r2SCAN meta-GGA gives La6As2Se3S (space group C2) (remark: without LO-TO splitting) a highest-frequency Γ mode without LO–TO splitting of 224 cm⁻¹.
HSE06 hybrid DFT gives NiCuIn₄ (space group P4/mmm) (at the lattice parameters of NiAgIn₄) (remark: without LO-TO splitting) a highest-frequency Γ mode without LO–TO splitting of 160 cm⁻¹.
HSE06 hybrid DFT gives KMg₄As₃ (space group R3̄m) (remark: without LO-TO splitting) a highest-frequency Γ mode without LO–TO splitting of 352 cm⁻¹.
r2SCAN+rVV10 gives Ba₃Bi₂ (space group P3̄m1) (remark: without LO-TO splitting) a highest-frequency Γ mode without LO–TO splitting of 98 cm⁻¹.
DFT (PBEsol) predicts that Ga4As3Bi (space group P-43m) (remark: without LO-TO splitting) has a highest-frequency Γ mode without LO–TO splitting of 241 cm⁻¹.
GFN1-xTB (tight binding) gives Ru₇Ir (space group Cmm2) (remark: without LO-TO splitting) a highest-frequency Γ mode without LO–TO splitting of 192 cm⁻¹.
DFT (PBEsol) predicts that InGa4P5 (space group R3m) (-1% uniaxial strain along [0001]) (remark: without LO-TO splitting) has a highest-frequency Γ mode without LO–TO splitting of 386 cm⁻¹.
r2SCAN meta-GGA predicts that Sc₂ZnHfO₆ (space group R3) (remark: without LO-TO splitting) has a highest-frequency Γ mode without LO–TO splitting of 678 cm⁻¹.
PET-OMat-S (machine-learned potential) gives Li₂Sr₂PSb (space group P6̄m2) (remark: without LO-TO splitting) a highest-frequency Γ mode without LO–TO splitting of 419 cm⁻¹.
r2SCAN+D3(BJ) predicts that SrOBr (space group C2/m) (at a pressure of 6 GPa) (remark: without LO-TO splitting) has a highest-frequency Γ mode without LO–TO splitting of 837 cm⁻¹.
r2SCAN+U predicts that SrBiFeTiO6 (space group R3) (remark: without LO-TO splitting) has a highest-frequency Γ mode without LO–TO splitting of 759 cm⁻¹.
r2SCAN meta-GGA gives α-CuInSe₂ (remark: without LO-TO splitting) a highest-frequency Γ mode without LO–TO splitting of 211 cm⁻¹. Experimentally, CuInSe2 (I-42d) has a highest zone-centre phonon of 212 cm⁻¹ (unpolarised far-infrared reflectivity).